Simulation summary

DFT-r2SCAN run on Nb₅B₂As (space group I4/mcm) finished: E_f = -0.8 eV atom⁻¹
DFT-r2SCAN run on CuMgF₆ (space group P312) finished: d_NN(Cu–F) = 1.82 Å, d_NN(Mg–F) = 2.01 Å
DFT-r2SCAN run on filled skutterudite NaFe₄Sb₁₂ finished: K_0 = 71 GPa; vs experiment: bulk modulus = 85 GPa (filled skutterudite, compression to 9.5 GPa)
DFT-r2SCAN run on elpasolite Rb2NaYF6 (space group Fm-3m) finished: EFG tensor eigenvalue V_zz for Rb = 0.00 ×10²¹ V/m², EFG tensor eigenvalue V_zz for Na = 0.00 ×10²¹ V/m², EFG tensor eigenvalue V_zz for Y = 0.00 ×10²¹ V/m², EFG tensor eigenvalue V_zz for F = 0.20 ×10²¹ V/m², electric field gradient asymmetry η at the fluorine nucleus = 0.00
DFT-r2SCAN run on Sr₂Pt₃Al₉ (space group Cmcm) finished: orbital-resolved DOS at E_F for Sr 4d (eV⁻¹ per Sr atom) = 0.30, orbital-resolved DOS at E_F for Pt 5d (eV⁻¹ per Pt atom) = 0.072, orbital-resolved DOS at E_F for Al 3p (eV⁻¹ per Al atom) = 0.12
DFT-r2SCAN run on WTi₃O₈ (space group C2/m) finished: density of states within about 0.4 eV of the Fermi energy = 0.405 states/eV per atom, spin polarization near E_F = 53.48 %, largest on-site spin moment = 0.541 μB
r2SCAN+rVV10 run on Zn₃In₂Te₆ (space group R3) finished: EFG tensor eigenvalue V_zz for Zn = -3.47 ×10²¹ V/m², electric field gradient asymmetry η at the zinc nucleus = 0.47, modulus of the zinc nuclear quadrupole coupling e²Qq/h = 10.2 MHz, Zn NQR frequency ν_NQR (highest line) = 2.95 MHz
DFT-r2SCAN run on Mg₂Al (space group P6̄2m) finished: modulus of rigidity (G) = 23.9 GPa, Young's modulus E = 62.1 GPa, lateral contraction ratio ν = 0.30, density ρ = 2.06 g/cm^3, bulk modulus (K) = 50.4 GPa, A_U = 0.22
r2SCAN with spin–orbit coupling run on SrZrV2O8 (space group C2/m), electrons finished: S at carrier concentration 1e+18 cm⁻³ and T = 600 K = -633 uV/K, S at carrier concentration 1e+19 cm⁻³ and T = 600 K = -436 uV/K, S at carrier concentration 1e+20 cm⁻³ and T = 600 K = -242 uV/K, S at carrier concentration 1e+21 cm⁻³ and T = 600 K = -72 uV/K
PET-OMat-S (machine-learned potential) run on BaSr3Ir8Cu2Sb6 (space group Fmm2) finished: E_f = -0.4 eV atom⁻¹
r2SCAN+rVV10 run on KAc₂Cl₇ (space group R3̄m) finished: electron effective mass in the ab plane = 1.4 mₑ, electron effective mass m_e* along the c direction = 3.1 mₑ
DFT-r2SCAN run on 6H-SiC (space group P63mc), +1.6% biaxial strain in the (0001) plane finished: volume per atom = 11 Å³ per atom; vs experiment: unstrained SiC (6-layer polytype, P63mc): volume = 10.36 Å³/atom (diffraction)